Simulation summary

rhombohedral Ag6NiCl12 (space group R-3, no. 148) by r²SCAN+U+rVV10 → ΔE_f -0.58 eV per atom
trigonal RbScW2O8 (space group P-3m1, no. 164) by r2SCAN → energy above the convex hull 6 meV/atom, cohesive energy per atom 6.31 eV per atom, crystal density 4.68 g/cm³, ΔE_f with SOC -2.685 eV per atom
tetragonal Cu2GaAlSe4 (space group I-4, no. 82) by r2SCAN → lattice mismatch strain on Ge(001) (best symmetry-preserving match) 1.3 %, minimal coincident interface area (MCIA) with Ge(001) at 2% tolerance 32 Å², misfit strain for the best simple symmetry-preserving match to Ge(001) 1.25 %, epitaxial strain on Ge(001) (best simple match) 1.3 %
rhombohedral Pt2NiGe4 (space group R-3m, no. 166) by SOGGA (remark: doubtful: it includes the strain energy of another functional's geometry) → ΔE_f -0.37 eV per atom
tetragonal CrFe2Ni (space group I4/mmm, no. 139) by r2SCAN → colour parameter L* 82, a* 1, b* value 0.00, chroma C* 1
quartz (SiO2) (space group P3_221, no. 154), complex of an O vacancy defect and H in an interstitial position (Vac_O–H_i) by PBE0 → metastable (+1/0) level relative to the valence band maximum 5.58 eV, metastable (0/−1) level relative to the valence band maximum 5.59 eV
orthorhombic Co4PtCu (space group Pmm2, no. 25) by HSE06 → calculated E_g 0.00 eV
tetragonal Fr3ZnH5 (space group I4/mcm, no. 140) by HSE06 → calculated minimum direct band gap 3.35 eV, calculated band gap with SOC 3.30 eV, calculated SOC-corrected minimum direct gap 3.32 eV
monoclinic TaVO5 (space group P2_1/c, no. 14), Co atom occupying a Ta lattice site (Co_Ta), reduced coordinates (0.06, 0.25, 0.36), position 4e by r²SCAN with HSE06 band edges → N_unpaired (q = +3) 5, N_unpaired (q = -1) 1, N_unpaired (q = -2) 0.00, N_unpaired (q = -3) 3
Sr2SnGeTe4 (space group P2/m) by r²SCAN+rVV10 → m*_h (2° off [101]) 0.75 m_e, effective mass of holes in the b direction 0.83 m_e, m*_h (2° off [10−1]) 1.8 m_e
Ni3InGe2 (space group P6/mmm) by r2SCAN (remark: metallic, and in good metals electrons carry most of the heat) → Pugh's ratio B/G 2.14, longitudinal sound velocity v_L 5.34 km/s, transverse sound velocity 2.86 km/s, mean sound velocity v_m 3.20 km/s, T_D 389 K, glass limit of κ_lat 1.0 W m-1 K-1
monoclinic Ca6TeSe5 (space group C2/m, no. 12) by HSE06 → calculated E_g 2.76 eV
columbite MgNb2O6(100) grown on 1:2 ordered perovskite Ba3MgNb2O9(0001) by r²SCAN+rVV10 with HSE06 band edges → band offset VBM(MgNb2O6) − VBM(Ba3MgNb2O9) -0.73 eV, band offset CBM(MgNb2O6) − CBM(Ba3MgNb2O9) 0.19 eV
Ca2CrTiO6 (space group P21/c) by r²SCAN+U shifted to the HSE06 gap → calculated onset–gap separation (E_onset − E_gap) 0.26 eV, photon energy hν at the 10 per micron onset of direct absorption 2.48 eV, direct absorption coefficient at 589 nm 0.00 per μm, ideal solar cell efficiency for a 0.5 μm thick absorber with direct absorption only 12.8 %
triclinic PtS6Cl2 (space group P-1, no. 2) by r²SCAN+rVV10 → ΔE_f -0.23 eV per atom
orthorhombic LaOS(201)/cubic InAs(110) interface by r²SCAN+rVV10 → ideal work of separation (W_sep) 0.74 J/m², d_min (film–substrate) 2.14 angstrom, interface dipole (ID) -1.03 eV
orthorhombic PbH3Br (space group Cmc2_1, no. 36) by r²SCAN-L → directionally averaged hole effective mass (harmonic mean) 1.409 m_e
hexagonal Ce6Pd12In5 (space group P6_3/mcm, no. 193) by r2SCAN → electron occupation of the 5d subshell per cerium atom 2.1, cerium 5d band centre (filled states only, Fermi level at zero) -2.53 eV, electron occupation of the 4f subshell per cerium atom 1.2, cerium 4f band centre (filled states only, Fermi level at zero) -0.40 eV, electron occupation of the 4d subshell per palladium atom 9.3, palladium 4d band centre (filled states only, Fermi level at zero) -3.17 eV
orthorhombic FeNiPd14 (space group Amm2, no. 38) by r²SCAN + spin-orbit coupling → Ni orbital moment for magnetization along the b axis 0.074 Bohr magnetons, local orbital moment on Ni for spin quantisation along the c axis 0.064 Bohr magnetons
rhombohedral Hf2Zn2C (space group R-3m, no. 166) by r2SCAN → elastic stiffness constant C11 241 GPa, elastic stiffness constant C12 70.8 GPa, elastic stiffness constant C13 62.1 GPa, elastic stiffness constant C33 150 GPa, elastic stiffness constant C44 49.2 GPa, elastic stiffness constant C14 22.8 GPa
orthorhombic N2O3 (space group P2_12_12_1, no. 19) by r²SCAN+rVV10 → electron occupation of the 2p subshell per nitrogen atom 2.4, barycentre of the filled part of the N 2p band referenced to the valence band edge E_v -7.25 eV, electron occupation of the 2p subshell per oxygen atom 4.1, barycentre of the filled part of the O 2p band referenced to the valence band edge E_v -5.25 eV
Y2CoGa4Ge2 (space group I4/mmm) by r2SCAN → unscreened plasma frequency 3.47 eV, rms band velocity at the Fermi level 6.05 ×10⁵ m/s, bulk resistivity × electron mean free path 25.4 ×10⁻¹⁶ Ω m², smallest principal plasma frequency 2.11 eV, maximum plasma energy ħω_p 3.98 eV, ρ_0λ along the best axis 19.2 ×10⁻¹⁶ Ω m²
orthorhombic Cs3Na2TiP3 (space group Cmce, no. 64) by r²SCAN+rVV10 → average partial charge on cesium by Bader partitioning 0.69 e, average partial charge on sodium by Bader partitioning 0.80 e, average partial charge on titanium by Bader partitioning 1.56 e, average partial charge on phosphorus by Bader partitioning -1.74 e
Hf60Cu40 metallic glass (at.%) by r2SCAN (remark: a learned potential made the glass) → harmonic phonon specific heat at 500 K 0.186 J/g·K, harmonic phonon specific heat at 600 K 0.186 J/g·K
cubic Nb3Ni20B6 (space group Fm-3m, no. 225) by r2SCAN → 450 nm reflectance 56 %, 550 nm reflectance 57 %, 633 nm reflectance 63 %, 650 nm reflectance 63 %
triclinic LiW6CCl18 (space group P1, no. 1) by r²SCAN+U → bulk modulus 12 GPa
orthorhombic CoNi14Al (space group Amm2, no. 38) by r²SCAN + spin-orbit coupling → magnetocrystalline energy 0.0009 meV per magnetic atom, spin part of the magnetisation 0.73 T
BaSrTe2 (space group P4/mmm) by r²SCAN+rVV10 shifted to the HSE06 gap → long-wavelength index of refraction 2.33, ε_∞ 5.44, index of refraction n for 589 nm light 2.53, birefringence Δn at long wavelengths 0.000, birefringence at a wavelength of 589 nm 0.003, photon energy hν at the 1 per micron onset of direct absorption 2.73 eV
hexagonal CsMnBr3 (space group P6_3/mmc, no. 194) by r2SCAN → cell parameter a 7.688 angstrom, lattice parameter c 6.473 angstrom [experimental value: a = 7.618, c = 6.519 Å (diffraction)]
monoclinic Na3Co2SbO6 (space group C2/m, no. 12) by r²SCAN+U → per-axis rms displacement of Na atoms from equilibrium at 0 K 0.060 angstrom, per-axis rms displacement of Co atoms from equilibrium at 0 K 0.040 angstrom, per-axis rms displacement of Sb atoms from equilibrium at 0 K 0.029 angstrom, per-axis rms displacement of O atoms from equilibrium at 0 K 0.054 angstrom
La2AsTe (space group R-3m), -0.5% biaxial strain in the (11-20) plane by PET-OMat-S (machine-learned potential) → lowest zone-center optical phonon frequency (negative if imaginary) 95.41 cm⁻¹
rhombohedral NaRa3PdO6 (space group R-3c, no. 167) by r2SCAN → unscreened plasma frequency 0.86 eV, rms band velocity at the Fermi level 0.94 ×10⁵ m/s, bulk resistivity × electron mean free path 67.9 ×10⁻¹⁶ Ω m², smallest principal plasma frequency 0.83 eV, maximum plasma energy ħω_p 0.88 eV, ρ_0λ along the best axis 62.9 ×10⁻¹⁶ Ω m²